1. Sn₄(C₂O₄)(PO₄)₂ (001) (P2₁/c), a half layer of Sn termination above O: r²SCAN mean surface energy γ 0.36 J/m², directionally averaged mean tensile surface stress f 0.3 N/m
2. Fe5Co24 (I-43m): r²SCAN+DMFT at 600 K with a fixed double counting magnetic-ion character at the poorer band edge in DMFT, set to 0 if gapless or if a wide band determines the gap 0.00 %, DMFT lasting moment m averaged over the Fe sites 2.29 μB
3. Co₄NiAl₅ (P4/mmm): r²SCAN theoretical band gap Eg 0.00 eV
4. Yb₂Pd₃AuSi₄ (P-4m2): r²SCAN per-atom electron population of the occupied Yb(5d) states 1.9, mean energy of the filled ytterbium 5d states measured from the Fermi level -3.90 eV, per-atom electron population of the occupied Yb(4f) states 13.7, mean energy of the filled ytterbium 4f states measured from the Fermi level -0.33 eV, per-atom electron population of the occupied Pd(4d) states 9.3, mean energy of the filled palladium 4d states measured from the Fermi level -3.86 eV
5. PtTeSe on WTeSe: r²SCAN+rVV10 with HSE06 band edges band offset CBM(PtTeSe) − CBM(WTeSe) -0.539 eV
6. Sr₂HfMoO₆ (P2₁/c): r²SCAN+U formation energy relative to the convex hull 7 meV atom⁻¹, theoretical density 6.82 g cm⁻³, formation enthalpy with spin-orbit coupling -3.181 eV per atom
7. HfZr₃NbS₁₀ (P3m1), Se substituting for S (SeS) (site 7 of 10), sublattice concentration 1/30: r²SCAN+D3(BJ) cell length a 3.610 Å, unit-cell edge length c 29.26 Å, average of the 3 shortest interatomic distances from the doping site 2.655 Å, per-atom volume change ΔV/V0 0.574 %
8. BaSrCaSeO6 (F-43m): HSE06 high-frequency relative permittivity 3.58, refr. index 1.89, linear birefringence 0.000, normal-incidence reflectance below the band gap 0.095, electronic polarizability 14.7 Å³ per formula unit
9. LiTi₄V₃N₈ (R-3m), double counting: fixed, bands: r2scan, kelvin: 600: r²SCAN+DMFT at 600 K with a fixed double counting, paramagnetic DMFT-calculated electronic gap of the paramagnet 0.0 eV, largest long-lived local moment along one axis in paramagnetic DMFT 0.68 μB, maximum root-mean-square z component of the instantaneous local moment in DMFT 1.84 μB
10. RbTlBe₂F₈ (C2/m): r²SCAN theoretical minimum direct energy gap 3.89 eV, theoretical electronic band gap Eg with SOC included 3.84 eV
11. Pb₂MgSnSe₄ (P2/m): r²SCAN (remark: without LO-TO splitting) highest Γ-point phonon frequency 181 cm-1
12. CrB-type HfAl (021), Al termination above Hf: r²SCAN direction-averaged surface stress (tensile positive) 2.4 N/m
13. Ag₃Hf₂F₁₄ (110) (P-1), F termination above Ag, from the bulk band edges: r²SCAN CBM depth below vacuum 7.32 eV
14. Ta₂NbRu₃Ni₃Cu₃ (P-1): GGA-PBEsol heat of formation -0.21 eV per atom
15. SnS (Pnma), -1.2% axial strain in the [001] direction: GGA-PBEsol theoretical band gap Eg 0.50 eV; vs measured: unstrained SnS (alpha-SnS, orthorhombic Pnma): band gap = 1.05 eV
16. YPt₃Sb (I4mm): r²SCAN NN Pt–Sb separation 2.52 Å, NN Y–Pt separation 2.94 Å
17. Sr₄O₃F₂ (C2/m): r²SCAN (remark: without LO-TO splitting) highest Γ-point phonon frequency 413 cm-1
18. Cu₄Au₃Al₄ (I4/mmm): r²SCAN average net Bader charge per Cu atom -0.52 e, average net Bader charge per Au atom -1.70 e, average net Bader charge per Al atom 1.80 e
19. AuAsS (Pca2₁), P substituting for S (PS), growth conditions giving the lowest defect formation energy: r²SCAN+rVV10 with HSE06 band edges energy of formation for net charge 0 with the electron chemical potential at the VBM 0.94 eV, energy of formation for net charge -1 with the electron chemical potential at the VBM 1.09 eV
20. Sr₂(AsO₄)Cl (Pbcm), carriers: electrons: HSE06 with spin-orbit coupling where it matters, over all directions electron effective mass m* 0.45 mₑ
21. Ta₅Co (C2/m): r²SCAN magnetic moment per atom 0.00 μ_B/atom
22. MgCuZn₂O₄ (Pmm2): rVV10 frequency of the lowest Γ-point optical mode (negative values denote imaginary frequencies) 86.66 cm-1
23. AuRhS₂ (C2/c): r²SCAN phonon cut-off frequency ν_max 409 cm-1, average phonon frequency 229 cm-1, Debye temperature ΘD based on the mean phonon frequency ⟨ω⟩ 440 K, max. phononic bandgap width 39 cm-1, zero-point energy (ZPE) 42.6 meV atom⁻¹, cv at 298 K 0.242 J/g·K
24. Rb₂MgSnCl₆ (Fm-3m): r²SCAN+rVV10 electron effective mass m* 0.48 mₑ
25. Y3CuGe2 (Pnma): r²SCAN+rVV10 mean atomic volume 22.6 Å3/atom
26. Nb₆Cr (C2/m), ε = +1% along [100], all other strain components zero: r²SCAN (remark: without LO-TO splitting) highest Γ-point phonon frequency 226 cm-1
27. Cs₃In₂I₇ (I4/mmm): r²SCAN+rVV10 DOS at EF 0.15 per eV per atom
28. La₅Pb₄ (001) (Pnma): r²SCAN+rVV10 surface formation energy 0.97 J/m²
29. Y₈GeP₃S₄ (R-3m): r²SCAN mean atomic volume 22.4 Å3/atom
30. Sr₂AuP (Fm-3m): r²SCAN+rVV10 shifted to the HSE06 gap zero-frequency electronic refractive index 4.12, high-frequency relative permittivity 17.0, RI at 589 nm 2.77, threshold energy for direct absorption of 1 per micrometer 1.33 eV, theoretical absorption onset energy minus bandgap 0.43 eV, threshold energy for direct absorption of 10 per micrometer 1.34 eV
31. BiCuPtS3 (P212121): r²SCAN with spin–orbit coupling (remark: The undoped crystal's own electrons and holes change the coefficient by 10 μV/K or more up to 10¹⁹ per cm³ at 600 K and up to 10²⁰ at 900 K, and the second set's often at heavier doping and lower temperature too. Those values, of which some even have their sign reversed, hang on the gap, and on giving electrons and holes the same relaxation time. r2SCAN usually makes a gap too narrow) Seebeck coefficient S (undoped, DOS scattering, 300 K) -480 μV K⁻¹, Seebeck coefficient S (undoped, DOS scattering, 600 K) -296 μV K⁻¹, Seebeck coefficient S (undoped, DOS scattering, 900 K) -193 μV K⁻¹
32. BaLa₂ZnO₅ (I4/mcm), Al substituting for Zn (AlZn), growth conditions giving the lowest defect formation energy: r²SCAN with HSE06 band edges (remark: further charges may be stable) energy of formation for net charge +1 with the electron chemical potential at the VBM -2.55 eV